DFT results

## AgPS₃ (#12)
HSE results
computed minimum direct band gap: 2.18 eV

## PdCuBe₂ (#123)
PBEsol with the coupling to phonons results
linear specific heat coefficient: 3.51 mJ/(mol K²)

## BeF₂ (#169)
HSE results
computed bandgap: 10.38 eV

## NbS₂Cl₂ (#12)
r2SCAN+rVV10 results
ΔE_f: -1.28 eV/atom

## MgSiF₆ (#148)
r²SCAN results
density ρ: 3.08 g/cm^3
energy relative to competing phases: -60 meV per atom
cohesive energy (E_coh): 5.07 eV/atom

## Al₃NSb₂ (#119)
PW91 results
D(E) averaged from about 0.2 eV below to about 0.2 eV above E_F: 0.179 states/eV per atom

## RuWMo₂ (#225), same cell size and shape as NbWMo₂
LDA results
computed bandgap: 0.00 eV

## BN (P-6m2), -3% biaxial strain in the (0001) plane
GFN1-xTB (tight binding) results
volume: 8.8 Å³/atom
lab value: unstrained BN (F-43m): volume = 5.91 Å³/atom (diffraction)